Calculated properties

r2SCAN gives NaCrSeS in R3m a F$_{vib}$(50 K) of 36 meV per atom, a F$_{vib}$(100 K) of 33 meV per atom, a F$_{vib}$(200 K) of 18 meV per atom, a F$_{vib}$(298 K) of -7 meV per atom, a F$_{vib}$(600 K) of -128 meV per atom and a F$_{vib}$(1000 K) of -346 meV per atom.
r2SCAN shifted to the HSE06 gap predicts that GdBi$_{2}$O$_{4}$Br in P4/mmm has a static index of refraction (electronic only) of 2.25, an electronic contribution to the dielectric constant of 5.08, a n(589 nm) of 2.34, a long-wavelength birefringence of 0.101, a Δn(589 nm) of 0.109 and a threshold energy for direct absorption of 1 per micrometer of 3.33 eV.
r2SCAN gives In substituting for Zn in Rh4ZnGe2 in P4/mmm (1 in 4) an electronic DOS in a window of about ±0.4 eV centered on the Fermi energy of 0.317 states/eV per atom.
HSE06 predicts that the (001) surface of Nb2VC2 in C2/m (16.5 Å film) (remark: doubtful: it includes the strain energy of another functional's geometry) has a surface energy σ of 2.80 J/m2.
Measurements on CuFeS2 (I-42d) find a volume of 18.22 Å³/atom (diffraction). r2SCAN predicts that CuFeS2 in I-42d has a mean atomic volume of 18.0 Å³ per atom.
vdW-DF-cx gives W$_{3}$S$_{2}$Se$_{2}$Te$_{2}$ in P3m1 (-2% biaxial strain in the (0001) plane) an energy relative to the unstrained structure of 13.01 meV per atom and a mean in-plane stress (negative in compression) of -5.126 GPa.
r2SCAN gives Li3Pa3HfSe8 in R-3m a total magnetic moment per atom of 0.00 μ_B/atom.
r2SCAN+rVV10 gives LaMgInTe3 in Cmcm an electric field gradient V$_{zz}$ at La of 5.08 ×10²¹ V/m², an EFG asymmetry parameter η at the La site of 0.26, an absolute value of the nuclear quadrupole coupling constant of lanthanum of 25.3 MHz, a highest zero-field quadrupole resonance frequency of the La nuclei of 5.39 MHz, an electric field gradient V$_{zz}$ at Mg of -0.82 ×10²¹ V/m² and an EFG asymmetry parameter η at the Mg site of 0.06.
optB86b-vdW predicts that Pd$_{3}$CoPtNi$_{7}$ in Pmm2 has an electronic DOS in a window of about ±0.4 eV centered on the Fermi energy of 1.458 states/eV per atom, a spin polarization around the Fermi energy of -62.82 % and a largest local magnetic moment (spin contribution) of 1.877 Bohr magnetons.
PBEsol predicts that a neutral Ba vacancy in BaScAsO5 in C2/c (32-atom cell) has a calculated largest gap near E$_{F}$ of 3.083 eV and a calculated energy gap between occupied and unoccupied states of 0.177 eV.
r2SCAN+rVV10 gives Fm-3m LiBr(100) on Fd-3m Si(100) an ideal work of separation (W$_{sep}$) of 0.406 J/m2, a shortest interatomic distance across the interface of 2.90 angstrom and an interfacial dipole shift of -0.170 eV.
r2SCAN predicts that a neutral Ru-site vacancy in ReB2-type RuB$_{2}$ in P6$_{3}$/mmc (Ru-rich) has a ΔE$_{f}$ of 3.62 eV.
r2SCANh predicts that K2AgAuS2 in C2/m has a total magnetic moment per atom of 0.00 μ_B/atom.
r2SCAN predicts that the 193Ir Mössbauer spectrum of MgZrIr4Zn2 in P4/mmm has an isomer shift at Ir nuclei with respect to a metallic Ir absorber of -0.38 mm/s.
r2SCAN predicts that ordered Mg$_{0.5}$Zn$_{0.5}$ in Pnma has a real part of the dielectric function at 633 nm of -28 and an Im(ε) at 633 nm of 37.
isotropic Eliashberg theory in r2SCAN predicts that ZrW$_{7}$ in P4/mmm has a superconducting critical temperature T$_{c}$ from the isotropic Eliashberg equations of 0.0 K.
r2SCAN with HSE06 band edges predicts that Ir vacancy in IrPTe in Pbca (remark: further charges may be stable) has an unpaired-spin count for q = +2 of 1, an unpaired-spin count for q = +1 of 0.00, an unpaired-spin count for q = 0 of 1, an unpaired-spin count for q = -2 of 1 and an unpaired-spin count for q = -3 of 0.00.
r2SCAN gives AuPdIn$_{2}$ in Pm a calculated E$_{g}$ of 0.00 eV.
r2SCAN predicts that La$_{2}$CSe in R$\bar{3}$m has a mean atomic volume of 24.9 Å³ per atom.
PBEsol gives MgPt2Al in P4/mmm an electrical resistivity at 300 K of 4.2 μΩ·cm.
r2SCAN gives Lu$_{2}$Si$_{2}$O$_{7}$(010) surface in P2$_{1}$/c (terminated by O over O and Lu, from the bulk band edges) a surface ionization energy of 7.59 eV.
r2SCAN predicts that BaAlIrO$_{6}$ in P312 has a calculated smallest direct gap of 0.19 eV.
r2SCAN gives Y$_{6}$CrSi$_{2}$S$_{14}$ in P1 a calculated E$_{g}$ of 0.58 eV.
HISS predicts that PbZrN2 in R-3m has a calculated E$_{g}$ of 0.64 eV.